DFT results

crystal  symmetry  system  experiment  method  remark  result
Bi2ZnVO6  Cm  -  -  r2SCAN+U  -  principal component of the electric field gradient at the bismuth site -38.6 ×10²¹ V/m²; asymmetry parameter η of the Bi EFG tensor 0.80; unsigned quadrupole coupling constant (QCC) of Bi 394 MHz; max. NQR freq. (Bi) 62.1 MHz; principal component of the electric field gradient at the zinc site -5.04 ×10²¹ V/m²; asymmetry parameter η of the Zn EFG tensor 0.17
Cs2LaF6  P-62m  -  -  r2SCAN  -  cell volume per atom 19.9 Å³/atom
AuSn(10-11)/ZnTe(100) stack  -  -  -  r2SCAN+rVV10 with HSE06 band edges  this method failed a lab check: a barrier's change between two metals on one substrate  Φ_Bn 1.47 eV; Φ_Bp 0.57 eV
CaNiZnSi2  I-4m2  (101) surface, ending in half a plane of Ca over Zn  -  r2SCAN  -  E_vac − E_F 2.60 eV
YFeSbO6  P312  -  -  r2SCAN+U and PBEsol+U  -  static ε_r 16.7
Mn2CrF6  P4_2/mnm  -  -  r2SCAN+U shifted to the HSE06 gap  -  refractive index in the long-wavelength limit 1.51; electronic contribution to the dielectric constant 2.29; n at 589 nm 1.52; birefringence in the long-wavelength limit 0.013; birefringence (λ = 589 nm) 0.014; ν_d 60
Bi4MnS7  C2/m  -  volume 24.44 Å³/atom (293 K, diffraction)  r2SCAN  -  cell volume per atom 24.8 Å³/atom
ordered HgTe0.5Se0.5  P-4m2  -  -  r2SCAN+rVV10  -  opaque-surface solar absorptance α_sol 67 %; daylight transmission at 10 nm thickness 43 %; width of the photon-energy range with hyperbolic dispersion 0.00 eV; average interband contribution to Im(ε) in the 800–2500 nm range 4.8
Gd2SCl4  C2/c  -  -  r2SCAN  -  ⟨μ_spin(Gd)⟩ including induced moments 7 μ_B
FeCo2B  Pnma  -  -  r2SCAN  -  average Bader charge of Fe 0.54 e; average Bader charge of Co 0.04 e; average Bader charge of B -0.62 e
C16H8F6O6S2  P-1  at 1 GPa  C16H8F6O6S2 (P-1) at ambient pressure: volume 11.34 Å³/atom (100 K, diffraction)  HSE06+D3  -  cell volume per atom 10.6 Å³/atom
CeMg  P4/mmm  -  -  r2SCAN  -  width of the photon-energy range with hyperbolic dispersion 0.00 eV; average interband contribution to Im(ε) in the 800–2500 nm range 36
Ta5CrRu4  P4/mmm  -  -  r2SCAN  -  unscreened free-electron (Drude) plasma energy 4.01 eV; lowest principal unscreened plasma frequency 2.66 eV; lowest-energy plasmon 16.13 eV; opaque-surface solar absorptance α_sol 42 %; daylight transmission at 10 nm thickness 15 %; width of the photon-energy range with hyperbolic dispersion 0.00 eV
MgGa2SnN4  I-42m  -  -  HSE06  -  double refraction at 248 nm calculated from HSE06 hybrid-functional bands 0.017; refractive index n at 248 nm from the HSE06 band structure 2.53
Ta3Nb4V  P4/mmm  -  -  r2SCAN  -  Ta 5d orbital occupancy per atom 4.0; occupied Ta 5d band center relative to the Fermi level -1.67 eV; Nb 4d orbital occupancy per atom 4.3; occupied Nb 4d band center relative to the Fermi level -1.77 eV; V 3d orbital occupancy per atom 3.8; occupied V 3d band center relative to the Fermi level -1.54 eV
CeNi(BO3)2  R-3  -  -  r2SCAN+U  -  AFM ordering temperature (T_N) 3.2 K; magnetic ordering temperature in the mean-field approximation 4.5 K; Curie–Weiss temperature -0.30 K; bandwidth of spin-wave excitations 2.1 meV; maximum spin-wave velocity 0.62 km s⁻¹; minimum magnon velocity v_min 0.38 km s⁻¹